Crystal & Symmetry & System & Functional & Remark & Result & measured \\
\hline
Tl₄BaV₂O₈ & I4₁/a & - & an optimally tuned hybrid (PBE-based) & - & tuned percentage of short-range HF exchange 17.8 %; spread of the Wannier function used for tuning 3.62 Å² & - \\
zinc-blende ZnO & - & - & RPBE & - & computed energy band gap 0.67 eV & band gap 3.27 eV (zinc blende) \\
Ni₃RhAl₄ & Im-3m & - & DFT-PBEsol & - & incompressibility 181 GPa & - \\
Rb2Ni3S4 & Fmmm & - & hybrid DFT (HSE06) & - & computed minimum direct band gap 2.597 eV & - \\
KMnF₄ (potassium tetrafluoromanganate(III)) & P2/c & - & r2SCAN+rVV10 & the magnetic order is undecided & maximum local moment m_max 3.18 Bohr magnetons; magnetization 0.00 T; lowest energy among non-FM spin configurations, referenced to FM 0.0 meV per magnetic atom & KMnF4 (P21/c): ordered moment 2.83 μB (for Mn, 1.5 K, neutron powder diffraction) \\
rock-salt tantalum carbide & Fm-3m & - & DFT-PBEsol & - & incompressibility 346 GPa & bulk modulus 330 GPa \\
NaLaO₂ (sodium lanthanum oxide) & R-3m & - & DFT (LDA) & - & volume 15.3 Å³/atom & - \\
Cs₂PdBr₂Cl₃ & I4/mmm & - & hybrid DFT (HSE06) & - & computed minimum direct band gap 1.33 eV; density ρ 3.62 g/cc & - \\
NaLi2TlCl6 & C2/m & - & r2SCAN+rVV10 & - & E_form -1.62 eV per atom & - \\
Na₃FeO₄ (sodium ferrate(V)) & C2/c & double counting: following, kelvin: 600 & PBEsol+DMFT at 600 K & - & proportion of states on the magnetic ions at the poorer edge of the DMFT band gap, defined as 0 if the gap is absent or set by a broad band 31 % & - \\
Pb3W2Tc2O13 & P1 & - & r2SCAN+U & - & volume 14.3 Å³/atom & - \\
LiCaF3 & R3c & - & DFT (r2SCAN) & - & magnetic moment 0.00 μB/atom & - \\
NaCl (sodium chloride) & - & +1.6% uniaxial strain along [110] & DFT-PBEsol & - & strain energy 0.429 meV atom⁻¹; stress along the uniaxial loading direction (positive for tension) 0.547 GPa & - \\
LiCo₃FeS₅ & P1 & - & r2SCANh & - & computed minimum direct band gap 1.78 eV; density ρ 3.48 g/cc & - \\
Mo & Im-3m & +2% uniaxial strain along [111] & revPBE & - & volume 16.0 Å³/atom & unstrained Mo (Im-3m): volume 15.57 Å³/atom (diffraction) \\
Zr₂Ir₃Si & R-3m & - & DFT (r2SCAN) & - & density ρ 13.48 g/cc; ΔE vs. competing phases 44 meV atom⁻¹; cohesive energy 7.22 eV per atom; DOS at EF 0.48 per eV per atom & - \\